Computed values

Formula, Symmetry, System, Theory, Remark, Result, experimental value
LiTlRe2O8, P-3, -, r²SCAN+rVV10, -, static dielectric constant κ 7.5, -
NaIn5Se8, F-43m, -, r²SCAN+rVV10, -, net magnetization 0.00 μ_B/atom, -
InAlTe3, Cc, -, r2SCAN meta-GGA, -, static dielectric constant κ 11.2, -
CeMgF6, Fm-3m, -, DD-RSH-CAM with spin-orbit coupling, -, calculated VBM–CBM gap 11.63 eV, -
MoSCl3, C2/c, -, r²SCAN+D4, -, calculated minimum direct energy gap 1.69 eV, -
B2NAs, P-4m2, under uniaxial strain of -1.5% in the [110] direction, GGA-PBE, -, volume 9.6 Å³ per atom, -
Ag2S4O13, C2, -, r²SCAN+rVV10, -, mass density 3.51 g cm⁻³; atomisation energy per atom 4.04 eV per atom, -
Tl2CdHfO4, P2/m, -, HSE06+D3, -, volume 15.5 Å³ per atom, -
ThPdAg, I4/mmm, -, GGA-PBE, -, net magnetization 0.00 μ_B/atom, -
WSiO5, P321, (0001) surface plane, r²SCAN+rVV10, -, VBM depth below vacuum 8.93 eV, -
ZnSe, -, "+2% strain along the [001] axis, no transverse cell relaxation", rSCAN, -, hole eff. mass (directional harmonic avg.) 0.274 m0; strain energy 2.503 meV atom⁻¹; stress along the uniaxial loading direction (positive for tension) 1.798 GPa, "unstrained ZnSe (zincblende, F-43m): hole mass = 0.6 m_e"
Na3CuSeCl2, R-3m, -, r²SCAN+rVV10, -, net magnetization 0.00 μ_B/atom, -
CuFeSeS, I-4m2, -, r2SCAN meta-GGA, -, calculated VBM–CBM gap 0.57 eV, -
zircon-type LuVO4, -, -, DFT-LDA, -, enthalpy of formation -3.31 eV per atom, -
TlSbPo2, R-3m, -, r²SCAN+rVV10, -, net magnetization 0.00 μ_B/atom, -
L12 LiAu3, -, "(111) surface plane, slab thickness = 6.9 Å", revPBE, doubtful: it includes the strain energy of another functional's geometry, surface energy 0.50 J/m², -
antifluorite Na2Se, Fm-3m, +2% biaxial strain in the (001) plane, GGA-PBEsol, -, bulk modulus B0 22 GPa, -
Be, P6_3/mmc, at 4.5 GPa, GGA-PBEsol, -, unit-cell edge length a 2.228 Å; length of lattice vector c 3.530 Å; mass density 1.972 g cm⁻³; average nearest-neighbor distance 2.184 Å; distance from beryllium to the closest atom in its first coordination shell 2.184 Å; longest center-to-vertex distance in the Be coordination polyhedron 2.228 Å, "Be (hcp, P63/mmc) at ambient pressure: a = 2.27, c = 3.59 Å (298 K); Be (hex, P63/mmc) at ambient pressure: density = 1.848 g/cm³"
Pt3In, Pm-3m, in the Ag3In lattice, GGA-PBEsol, -, average DOS within approximately ±0.2 eV of the Fermi level 0.861 states/eV per atom; mean Fermi speed 3.520 10⁵ m/s; directionally averaged bare plasma frequency 4.491 eV; (ρλ)_avg over directions 10.22 10⁻¹⁶ Ω m², -
Mo5Si3, P6_3/mcm, -, "r²SCAN, from the optical spectrum", -, intraband plasma energy ħω_p 3.31 eV, -
cubic V3Si, -, -, r2SCAN meta-GGA, -, volume 12.8 Å³ per atom, volume = 13.24 Å³/atom (diffraction)
Eu4H2O3, P-3m1, -, GGA-PBE, -, maximum atomic magnetic moment μ_max 6.59 Bohr magnetons; magnetization 2.35 T; Fermi-level spin polarization magnitude 85 %; magnetic energy difference ΔE = E_other − EFM (lowest-energy other order) 7 meV per magnetic atom, -
tetragonal YC2, I4/mmm, +1.5% shear strain between [001] and [100], GGA-PBEsol, without LO-TO splitting, highest phonon wavenumber at q = 0 (without LO–TO splitting) 1646 cm^-1, -
La2IrPtAs2, P-3m1, -, r2SCAN meta-GGA, -, net magnetization 0.00 μ_B/atom, -